Calculated properties

At the r2SCAN+rVV10 level, CuHgSI (space group Pna21) shows a bulk modulus K of 40 GPa.
At the HSE06 level, the (110) surface of BeAs2 (space group C2/c) (ending in 2 As over BeAs, from the bulk band edges) shows a valence band maximum below the vacuum level of 5.54 eV.
At the r2SCAN+U level, ordered Ba0.25Sr0.75CoO3 (space group No. 1) shows a conduction-band density-of-states effective mass of 10 m0, an electron effective density of states (Nc) at room temperature of 8.3e+20 per cm³, a spacing of the two lowest conduction bands in the spin channel of the CBM of 0.04 eV, a hole mass of 7.6 m0, a hole density-of-states effective mass of 5.6 m0 and a valence band effective density of states Nv at room temperature of 3.3e+20 per cm³.
According to r2SCAN+SOC, electrons in Cu2S (copper sulfide) (space group No. 96) (remark: The undoped crystal's own electrons and holes change the coefficient by 10 μV/K or more up to 10¹⁸ per cm³ at 900 K, and the second set's often at heavier doping and lower temperature too. Those values hang on the gap, and on giving electrons and holes the same relaxation time. r2SCAN usually makes a gap too narrow) has a maximum power factor per unit relaxation time (PF/τ) at room temperature of 8.1 ×10¹⁰ W/(m K² s), a maximum power factor per unit relaxation time (PF/τ) at 600 K of 28 ×10¹⁰ W/(m K² s) and a maximum power factor per unit relaxation time (PF/τ) at 900 K of 52 ×10¹⁰ W/(m K² s).
At the WC level, FeAlGe (space group P4/nmm) shows a DOS within ~0.2 eV of EF of 0.601 states/eV per atom.
At the r2SCAN+SOC level, BaPt2S4 (barium platinum sulfide) (space group No. 11) (remark: The undoped crystal's own electrons and holes change the coefficient by 10 μV/K or more up to 10¹⁸ per cm³ at 900 K, and the second set's often at heavier doping and lower temperature too. Those values hang on the gap, and on giving electrons and holes the same relaxation time. r2SCAN usually makes a gap too narrow. HSE06 gives these bands a gap of 2.12 eV) shows an intrinsic S at T = 900 K (DOS scattering model) of -749 uV/K.
According to r2SCAN, LaInS2 (space group R-3m) (+1.5% biaxial strain in the (0001) plane) has a hole effective mass (harmonic mean over directions) of 0.390 m0, an E(ε) − E(0) of 2.897 meV/atom and a direction-averaged in-plane stress σip (positive for tension) of 1.089 GPa.
At the r2SCAN level, Y3Fe3Bi (space group P63/m) shows a m(Y) of -0.21 Bohr magnetons, a m(Fe) of 2.66 Bohr magnetons and a m(Bi) of 0.05 Bohr magnetons.
According to r2SCAN+rVV10, SnCl2 (tin chloride) (space group No. 12) (biaxial ε∥ = +1.2%, (100) plane) has an atomic volume of 27.1 Å³/atom. As measured, unstrained SnCl2 (Pnma) has a volume of 26.49 Å³/atom (diffraction).
According to r2SCAN, MgF2 (magnesium fluoride) (space group No. 141) has an average self-force constant of Mg of 204 N/m and an average self-force constant of F of 129 N/m.
According to PBEsol, NiAs-type AlAs (space group No. 194) (remark: without LO-TO splitting) has a maximum zone-center phonon frequency (no LO-TO splitting) of 387 cm^-1. As measured, AlAs (zinc blende, F-43m) has a highest zone-centre phonon of 363 cm⁻¹ (Raman).
At the r2SCAN level, Y2Ag5F12 (yttrium silver fluoride) (space group No. 12) shows a mh* along b of 44 m0 and a hole effective mass at 14° from the a axis of 49 m0.
According to HSE06, AgBiP2S6 (space group P-1) (remark: it relaxed far from the starting structure) has a theoretical VBM–CBM gap of 2.16 eV. Measurements on AgBiP2S6 (P-1) find a band gap of 1.7 eV (powder, 295 K, diffuse reflectance).
At the Stillinger-Weber (force field) level, HgZn2S2Se (space group No. 44) shows an atomic volume of 22.5 Å³/atom.
According to r2SCAN+rVV10, HgTaS2 (mercury tantalum sulfide) (space group No. 187) has an atomic volume of 21.5 Å³/atom.
According to r2SCAN, Ca2Pd3CuAs4 (calcium palladium copper arsenide) (space group No. 115) (remark: metallic, and in good metals electrons carry most of the heat) has a Pugh's ductility index (B/G) of 4.36, a compressional wave velocity of 4.35 km s⁻¹, a sound velocity vT (shear mode) of 1.82 km s⁻¹, a mean acoustic wave velocity of 2.06 km s⁻¹, a Debye temperature of 231 K and a minimal lattice thermal conductivity (k_min) of 0.63 W/(m·K).
According to HSE06, Na3Y2AcS6 (sodium yttrium actinium sulfide) (space group No. 12) has a theoretical minimum direct band gap of 3.68 eV, a theoretical band gap with SOC of 3.41 eV and a theoretical minimum vertical band gap in the presence of SOC of 3.65 eV.
According to r2SCAN+rVV10, Ta2O5-TeO2 glass (molar ratio 21.2:78.8) (remark: a learned potential made the glass; this method failed its lab check; its conductivities tend to be low) has a kAF (T = 100 K) of 0.307 W/(m·K), a kAF (T = 150 K) of 0.405 W/(m·K), a kAF (T = 200 K) of 0.475 W/(m·K), a kAF (T = 250 K) of 0.526 W/(m·K), a kAF (T = 400 K) of 0.611 W/(m·K) and a kAF (T = 500 K) of 0.638 W/(m·K).
At the r2SCAN level, ZrS2 (zirconium sulfide) (space group No. 227) shows a second-order elastic constant C11 of 71.7 GPa, a second-order elastic constant C12 of 29.8 GPa and a second-order elastic constant C44 of 37.8 GPa.
At the HSE06 level, BaCuAlP2 (barium copper aluminum phosphide) (space group No. 67) shows a theoretical minimum direct band gap of 1.30 eV and a theoretical band gap with SOC of 0.86 eV.
According to r2SCAN+U, CrTiAsO6 (space group No. 163) (300 K) has a median mean free path of heat carriers of 72 nm, a median heat-carrier speed of 4.4 km s⁻¹ and a median phonon scattering time for heat-carrying modes of 12 ps.
At the r2SCAN level, TiIrZn2 intermetallic (space group No. 59) shows a hyperbolic bandwidth of 0.04 eV and an average interband ε₂ between 800 and 2500 nm of 25.
According to r2SCAN+rVV10, C8H5FO4 (space group No. 11) has a second-order elastic constant C46 of -1.8 GPa.
At the r2SCAN+rVV10 with HSE06 band edges level, Te vacancy in Bi3SbTe6 (space group P21/m) (site 2e at 0.75 0.25 0.22) (remark: further charges may be stable) shows a full width at half maximum of the emission band at room temperature for electron capture at charge +1 of 0.28 eV.
According to PBE0, the B_{Al}–Ge_{Al} center in 2H-AlN has a complex binding energy for B_{Al}^{0} + Ge_{Al}^{1+} → (B_{Al}-Ge_{Al})^{1+} (isolated defects minus complex) of 0.08 eV and a complex binding energy for B_{Al}^{0} + Ge_{Al}^{1-} → (B_{Al}-Ge_{Al})^{1-} (isolated defects minus complex) of 0.67 eV.
At the r2SCAN level, ordered ScMg0.5Zn0.5Au2 (space group No. 166) shows a product of resistivity and electron mean free path along the least favourable axis of 10.7 ×10⁻¹⁶ Ω m².
According to r2SCAN+rVV10, SrCaZnSbAs (space group No. 36) has a second-order elastic constant C44 of 16.7 GPa, a second-order elastic constant C55 of 38.5 GPa and a second-order elastic constant C66 of 30.6 GPa.
According to HSE06, HfNi6Sn intermetallic (space group No. 123) has a theoretical VBM–CBM gap of 0.00 eV.
According to SCAN, Ba4ZnAl (space group P4/mmm) has a theoretical VBM–CBM gap of 0.00 eV.
At the r2SCAN+rVV10 level, Sr2Pd3PtBi4 (space group P-4m2) shows a reflectivity for light of wavelength 450 nm of 38 %, a reflectivity for light of wavelength 550 nm of 44 %, a reflectivity for light of wavelength 633 nm of 54 % and a reflectivity for light of wavelength 650 nm of 57 %.
According to r2SCAN, BaGa2O4 (barium gallium oxide) (space group No. 36) has a pressure derivative of the highest mode frequency of 2.5 cm-1/GPa, a Grüneisen parameter of the highest-frequency mode of 0.24, a lowest mode Grüneisen constant from 50 cm-1 upwards of -0.14 and a B of 77 GPa.
According to TM, cubic perovskite BaMoO3 has an atomic volume of 13.2 Å³/atom.